NiAs-type BaO, at 300 K by r2SCAN -> lattice thermal conductivity 4.5 W/(m K), isotopically pure lattice thermal conductivity 4.5 W/(m K), lattice thermal conductivity in 100 nm grains 3.7 W/(m K), lattice thermal diffusivity 2.4 mm²/s, isochoric heat capacity 1.88 MJ/(m³ K), heat capacity weighted anharmonic linewidth percent of frequency 4.2 [measured: BaO (Fm-3m): thermal conductivity = 2.3 W/(m K) (300 K)]
NiGe/InGaP2 (110) Schottky contact by r²SCAN with HSE06 band edges (remark: this method failed a lab check: a barrier's change between two contacts on one III–V crystal; this method failed a lab check: a barrier's change between two nitrides or other such compounds on Si or Ge) -> electron barrier 0.79 eV, hole barrier 0.95 eV
tetragonal SrZn2Sn2 (I4/mmm) by r2SCAN -> interband ε2 (0.5 eV) 48, interband ε2 (0.75 eV) 28, interband ε2 (1 eV) 18, interband ε2 (1.25 eV) 21, interband ε2 (1.5 eV) 21, interband ε2 (2 eV) 19
Pt substituting for Co at the type-A CoSi2(111)/Si(111) interface, 1.95×10¹⁴ per cm² by r2SCAN (remark: another sort of site lies lower; the contact is strongly strained; an idealized interface; this method failed its lab check) -> energy relative to the main interface site (in place of Si, in the interior of Si) 1.21 eV, energy relative to the main interface site (in place of Si, in the second atomic layer of Si) -0.26 eV, energy relative to the main interface site (in place of Co, in the second atomic layer of CoSi2) 0.00 eV, energy relative to the main interface site (in place of Co, in the interior of CoSi2) -0.49 eV
orthorhombic Rb2Hg2Bi (Immm) by r²SCAN+rVV10 -> colour CIELAB (L*) 75, colour CIELAB (a*) -3, colour CIELAB (b*) 8, colour CIELAB (C*) 9
BaSr3Cl4Br4 (I4mm) by PBEsol -> lowest optical phonon at the zone centre (negative if imaginary) 49.37 cm⁻¹, mean electronic relative permittivity 3.242, long-wavelength refractive index (mean over directions) 1.800, birefringence (extraordinary less ordinary index) -0.011
Sc3MnNi2 (P4/mmm) by MACE-MPA-0 (machine-learned potential) -> lowest optical phonon at the zone centre (negative if imaginary) 81.42 cm⁻¹
monoclinic Zn7S2Se2Te3 (C2/m), on the lattice of Sn7S2Se2Te3 by MACE-MPA-0 (machine-learned potential) -> lowest optical phonon at the zone centre (negative if imaginary) -82.99 cm⁻¹
tetragonal EuPd2As2 (I4/mmm) by r2SCAN -> calculated band gap 0.00 eV
trigonal CoAu3Al6 (P3m1) by r2SCAN (remark: metallic, and in good metals electrons carry most of the heat) -> bulk over shear modulus 2.31, longitudinal sound speed 4.95 km/s, transverse sound speed 2.59 km/s, mean sound speed 2.90 km/s, Debye temperature 341 K, minimum lattice thermal conductivity 0.88 W/(m K)
Ca4Co (Pm-3m) by PET-OMat-S (machine-learned potential) -> lowest optical phonon at the zone centre (negative if imaginary) 68.88 cm⁻¹
Rb2Cu2TiS4 (P42/mcm) by rev-vdW-DF2 -> energy of formation -1.14 eV per atom
rhombohedral Y2AgC (R-3m) by r2SCAN -> permittivity at 633 nm (ε1) 6.6, permittivity at 633 nm (ε2) 15
orthorhombic Y2IrPdIn4 (Amm2) by r2SCAN -> absorption of a small sphere in water (400 to 700 nm) 16 μm²/μm³, absorption of a small sphere in water (700 to 1350 nm) 6.0 μm²/μm³
CuBS2 (I-42d) by r2SCAN -> calculated band gap 1.95 eV [measured: band gap = 3.61 eV (powder, UV-Vis diffuse reflectance)]
monoclinic C14H12N2NiO4 (P21/c) by r²SCAN+rVV10 shifted to the HSE06 gap -> onset of direct absorption at 1 per μm 3.46 eV, calculated onset above band gap 0.23 eV, onset of direct absorption at 10 per μm 3.51 eV, direct absorption at 589 nm 0.00 per μm, efficiency of an ideal solar cell 0.5 μm thick by direct absorption 1.8 %
rhombohedral YOF, Y vacancy diffusion, q = -3 by RPA+ on HSE06's orbitals (remark: not checked against measurements) -> migration barrier (one hop, over the second shortest distance, 3.80 Å) 3.47 eV
wurtzite BeO (P63mc), Li on Be's site next to a vacancy of Be by HSE06 (remark: Li_Be–v_Be(+1) can rearrange into a lower defect; Li_Be–v_Be can rearrange into a lower defect) -> transition level above valence band (+1/0) 0.40 eV, transition level below conduction band (+1/0) 9.18 eV
rhombohedral Mg2ScSbO6 (R3) by Boltzmann equation in r²SCAN -> share of the lattice thermal conductivity that is tunnelling between modes at 300 K by the Boltzmann equation in r2SCAN 2.46 %, ratio of the best direction's lattice thermal conductivity to the worst's at 300 K by the Boltzmann equation in r2SCAN 1.03, lattice thermal conductivity in r2SCAN at 300 K in the worst direction 11.76 W/(m K), mean width of the phonons, as a share of their frequency, at 300 K by the Boltzmann equation in r2SCAN 1.12 %, mean lattice thermal conductivity at 300 K by the Boltzmann equation in r2SCAN 11.99 W/(m K)
CsAg2ZrCl8 (P-1) by r²SCAN+rVV10 -> plasma frequency 1.08 eV, rms Fermi velocity 2.27 ×10⁵ m/s, resistivity times mean free path 97.8 ×10⁻¹⁶ Ω m², lowest plasma frequency 0.09 eV, highest plasma frequency 1.85 eV, resistivity times mean free path along best axis 33.6 ×10⁻¹⁶ Ω m²
rosiaite-type CaSb2O6 by r2SCAN -> gap slope with pressure 38.9 meV/GPa, calculated gap slope with log volume -3.77 eV, calculated least direct gap slope with log volume -2.77 eV, hydrostatic bulk modulus 96.9 GPa
GdScO3 (Pnma) by HSE06 -> calculated least direct gap 6.18 eV
orthorhombic Sr2SnO4 (Cmce), -2% biaxial strain in the (100) plane by rigid-ion Morse (force field) (remark: doubtful) -> energy relative to the unstrained cell 8.500 meV/atom, mean in-plane stress, positive in tension -4.698 GPa
rhombohedral SrHf(BO3)2 (R-3), conduction electrons by HSE06 with spin–orbit coupling -> Seebeck coefficient at 300 K (doping 1e+18 per cm³) -594 μV/K, Seebeck coefficient at 300 K (doping 1e+19 per cm³) -398 μV/K, Seebeck coefficient at 300 K (doping 1e+20 per cm³) -221 μV/K, Seebeck coefficient at 300 K (doping 1e+21 per cm³) -98 μV/K
hexagonal Fe3GaGe2 (P6/mmm) by r2SCAN -> mean on site force constant (Fe) 197 N/m, mean on site force constant (Ga) 129 N/m, mean on site force constant (Ge) 135 N/m
Cs2TaI4Br2 (C2/m) by r²SCAN+rVV10 shifted to the HSE06 gap -> refractive index at 589 nm (at 15° from a) 2.17, refractive index at 589 nm (along b) 2.19, refractive index at 589 nm (at 27° from c) 2.20
Th2C3 (I-43d) by r2SCAN -> net moment 0.00 μB per atom
monoclinic NiFeS4 (P21/c) by HSE06 -> calculated least direct gap 2.19 eV
V6AuAs (Pm-3) by r2SCAN -> volume 14.1 Å³ per atom
monoclinic C11H16Cl4 (P21) by r²SCAN+rVV10 shifted to the HSE06 gap -> refractive index at 589 nm (at 22° from a) 1.68, refractive index at 589 nm (along b) 1.71, refractive index at 589 nm (at 16° from c) 1.72
BaAlF5 (P212121), at 600 K by r2SCAN -> frequency below which heat is carried (50%) 47 cm-1, frequency below which heat is carried (90%) 340 cm-1
tetragonal Sc2MoMn (P4mm) by r2SCAN -> volume 19.4 Å³ per atom